Values from experiment

[measured] Yb2Co17 (Th2Ni17 type, P63/mmc, Z = 2): unit-cell volume = 484.1 Å³, or 12.74 Å³ per atom
[measured] DyMn6Ge6 (P6/mmm, Z = 1, diffraction): unit-cell volume = 193.1 Å³, or 14.85 Å³ per atom
[measured] W3CoB3 (Cmcm, 28 atoms per cell): unit-cell volume = 286.7 Å³, or 10.24 Å³ per atom
[measured] EuCuO2 (R-3m, hexagonal axes, 12 atoms per cell, diffraction): unit-cell volume = 194.8 Å³, or 16.23 Å³ per atom
[measured] Ba2FeSbS5 (orthorhombic Pnma, Pnma, Z = 4, powder, 300 K, synchrotron XRPD Rietveld): unit-cell volume = 949.3 Å³, or 26.37 Å³ per atom
[measured] Mo2N (tetragonal, I41/amd, Z = 4): unit-cell volume = 142.9 Å³, or 11.90 Å³ per atom
[measured] Sc5Ge3 (Mn5Si3 type, P63/mcm, Z = 2, x-ray diffraction): unit-cell volume = 321.1 Å³, or 20.07 Å³ per atom
[measured] Na4P4H2O13 (P212121, Z = 4, diffraction): unit-cell volume = 1157 Å³, or 12.58 Å³ per atom